Simulation summary

When ZrNbN2 (Pmma) is calculated with PBEsol+DMFT, the largest lasting moment of a d shell in the paramagnet is 0.119 μB, the largest instantaneous moment of a d shell is 1.586 μB and the mass enhancement of the quasiparticles is 1.080.
When unstrained Fe3Ga (Pm-3m) is measured, the volume is 12.45 Å³/atom (diffraction). When D019 Fe3Ga (P6_3/mmc) ((0001) biaxial strain, ε = +3%) is calculated with CHGNet 0.3.0 (machine-learned potential), the volume is 12.5 Å³ per atom.